Calculated properties

compound	space group	theory	volume [Å³/atom]	measured
ordered Mg4Ag3Al0.5Ga0.5	I4/mmm	hybrid DFT (HSE06)	19	-
La2Pd5Si2	P4/mmm	DFT (r2SCAN)	18	-
Nb2CrMn	Fm-3m	DFT (r2SCAN)	14	-
La3Cu2	Fmmm	MACE-MPA-0 (machine-learned potential)	27	-
TaNiSi	F-43m	vdW-DF3-opt1	15	-
HgCl2	Pnma	hybrid DFT (HSE06)	32	volume 27.37 Å³/atom (diffraction)
V5ReRu4	P4/mmm	DFT (PBEsol)	13	-
TbTe	Fm-3m	DFT (PBEsol)	28	volume 28.40 Å³/atom (diffraction)